DFT results

In5P3S3 (space group Cm) | HSE06 | calculated band gap 1.8 eV
magnesium tin nitride (space group Pna21) | HSE06 | calculated band gap 2.3 eV [experiment: MgSnN2 (alloy, Fm-3m): band gap = 2.3 eV]
B2 rubidium bromide | r2SCAN+rVV10 | calculated band gap 4.9 eV [experiment: RbBr (Fm-3m): band gap = 7.2 eV]
C5H4MnN2O5 (space group P21) | r2SCAN+rVV10 | calculated band gap 1.9 eV
In4Ga2SbAs5 (space group Pmm2) | HSE06 | calculated band gap 0.3 eV
cubic zinc indium sulfide (space group Fd-3m) | HSE06 | calculated band gap 2.4 eV [experiment: band gap = 2.4 eV (spinel, 80 K, photoluminescence and resonant Raman)]
cubic titanium disulfide | HSEsol | calculated band gap 0.2 eV [experiment: TiS2 (CdI2 type, P-3m1): band gap = 0.3 eV (single crystal)]
Sc2S1.1Se1.9 (space group Fddd), random alloy | HSE06 | calculated band gap 1.6 eV
AlB4N5 (space group I-4m2) | r2SCAN50 | calculated band gap 7.6 eV
K3Sr2US6 (space group C2/m) | r2SCAN+rVV10 | calculated band gap 1.5 eV
YScCTe (space group P63mc), keeping the YScCSe lattice | PBEsol | calculated band gap 0.0 eV
MgCd4O5 (space group I4/m), (100) in-plane biaxial strain of -1% | vdW-DF | calculated band gap 0.2 eV